DFT results

formula & space group & case & functional & remark & result & expt. \\
\hline
KH3F4 & R-3c & - & r²SCAN & - & basal-plane hole effective mass 21 m0; hole effective mass along the c axis 17 m0 & - \\
CdTiO3 & #140 & - & HSE06 & - & density 6.269 g cm⁻³; mean NN distance 2.023 angstrom; a-axis length 5.374 angstrom; lattice constant c 7.641 angstrom; average nearest-neighbor distance at the 8-coordinate Cd site 2.524 angstrom & CdTiO3 (orthorhombic, Pnma): density = 6.5 g/cm³ (298 K) \\
Rb2ReF6 & P-3m1 & - & PBEsol & - & elastic stiffness constant C44 11.95 GPa; maximum site-projected spin moment 2.325 μ_B; νH 0.289; longitudinal sound speed in the polycrystalline material 2.877 km/s; polycrystalline shear wave velocity 1.567 km/s; Debye temperature from elastic constants 204.6 K & - \\
C15H12N2OS & #2 & - & r²SCAN + SOC & - & r2SCAN Eg w/ SOC 1.79 eV & - \\
Cd2SrBr6 & #189 & - & vdW-DF3-opt1 & without LO-TO splitting & top zone-centre optical mode 162 1/cm & - \\
AuCuZn4 & C2/m & - & PET-OMAD-S (machine-learned potential) & - & mean atomic volume 13.8 Å³ per atom & - \\
C3H7CdNO6 & #33 & - & r²SCAN+rVV10 & - & C11 40.6 GPa; C12 19.4 GPa; C13 21.2 GPa; C22 50.8 GPa; C23 17.6 GPa; C33 40.1 GPa & - \\
SnSi3 & P3m1 & - & r²SCAN & without LO-TO splitting & top zone-centre optical mode 467 1/cm & - \\
CaEuFeSbO6 & Pm & - & r²SCAN+U & - & energy above the hull (EAH) 29 meV/atom; density 6.33 g cm⁻³; DFT+SOC formation energy -2.471 eV atom⁻¹ & - \\
Ba3VO6 & #36 & - & r²SCAN & - & shear modulus 18.8 GPa; Young's modulus 50.1 GPa; Poisson's ratio 0.34; density 4.69 g cm⁻³; B 49.4 GPa; A^U 0.94 & - \\
Sr2SnS4 & P21/m & - & LDA & - & mean atomic volume 25.3 Å³ per atom & Sr2SnS4 (Ama2): volume = 26.61 Å³/atom (diffraction) \\
KCdPS4 & #11 & - & HSE06 & - & computed lowest direct bandgap 3.18 eV; computed Eg (with SOC) 3.10 eV & - \\
PbHfS3 & Pnma & - & r²SCAN & - & Fröhlich coupling constant α for electrons 2.37; electron polaron binding energy Ep 63 meV; electron polaron effective mass 1.6 m0; Frohlich coupling strength for holes 1.89; binding energy of the hole polaron 52 meV; effective mass of the hole polaron 1.1 m0 & - \\
K6OBr4 & #167 & - & r²SCAN+rVV10 & - & hole effective mass along the c axis 6.4 m0 & - \\
ZrOsSi & #62 & holes & r²SCAN + SOC & The undoped crystal's own electrons and holes change the coefficient by 10 μV/K or more up to 10²⁰ per cm³ at 300 K, up to 10²¹ at 600 K and up to 10²¹ at 900 K, and the second set's often at heavier doping and lower temperature too. Those values, of which some even have their sign reversed, hang on the overlap, and on giving electrons and holes the same relaxation time. HSE06 gives these bands a gap of 0.02 eV & largest ratio of power factor to scattering time at 300 K 11 ×10¹⁰ W/(m K² s); largest ratio of power factor to scattering time at 600 K 16 ×10¹⁰ W/(m K² s); largest ratio of power factor to scattering time at 900 K 5.0 ×10¹⁰ W/(m K² s) & - \\
Ag5Au2Al & #55 & - & r²SCAN & - & real part of the dielectric function at 633 nm -18; imaginary part of the relative permittivity at 633 nm 8.8 & - \\
La5Rh2 & #15 & (001) slab, top layer LaRh, then La & r²SCAN & - & E_surf 0.90 J m-2 & - \\
Mn5CrO8 & #12 & - & r²SCAN+U & - & max. atomic-sphere spin moment ms 4.00 μ_B & - \\
PtSiSb & #61 & - & r²SCAN+rVV10 & - & r2SCAN phonon thermal conductivity in the a direction at 300 K from Boltzmann transport theory 21.21 W/mK; lattice thermal conductivity along the b axis at 300 K (BTE, r2SCAN) 16.05 W/mK; lattice thermal conductivity along [001] at 300 K obtained by solving the BTE with r2SCAN force constants 12.53 W/mK; phonon MFP at 50% of cumulative κL at 300 K from the Boltzmann transport equation with r2SCAN 125.3 nm; lattice contribution to the thermal conductivity at 300 K (directional average, single isotope per element, r2SCAN + BTE) 16.81 W/mK; fractional four-phonon contribution to the inverse lifetime of heat-carrying phonons at 300 K from Boltzmann transport theory at the r2SCAN level 3.0 % & - \\
ferroelectric CsH2AsO4 & - & - & r²SCAN & - & avg. Bader charge (Cs) 0.91 e; avg. Bader charge (H) 0.66 e; avg. Bader charge (As) 2.81 e; avg. Bader charge (O) -1.26 e & - \\
Cr3Ge & P63/mmc & - & optB86b-vdW & - & N(E) within ~0.4 eV of EF 1.081 states/eV per atom & - \\
BaSrMgWO6 & #216 & - & Meep, on r²SCAN with the gap of HSE06 & - & wire-grid extinction ratio (ER) at λ = 193 nm 22.0 dB; transmittance of the wire-grid polariser at a wavelength of 193 nm 29 % & - \\
Co2Cu4AgMg & #25 & - & PBEsol+DMFT & - & maximum PM-phase persistent d-shell moment 1.294 μ_B; maximum equal-time d-shell moment 1.694 μ_B; quasiparticle mass renormalisation 3.189 & - \\
Ti4In & #71 & - & r²SCAN & - & bulk modulus K 107 GPa & - \\